DFT results

Formula & Space group & measured & Functional & Atomic volume [Å³/atom] \\
\hline
Al5 Ru2 Ta1 & I4/mmm, No. 139 & - & r2SCAN & 14.8 \\
HgPt5Pd2 & I4/mmm & - & LDA+SOC & 15.0 \\
elpasolite Rb$_{2}$NaFeF$_{6}$ & - & volume 15.15 Å³/atom (293 K, diffraction) & r2SCAN+U & 15.1 \\
Al1 Cu2 In1 S1 Se3 & P1, No. 1 & - & PBEsol & 21.8 \\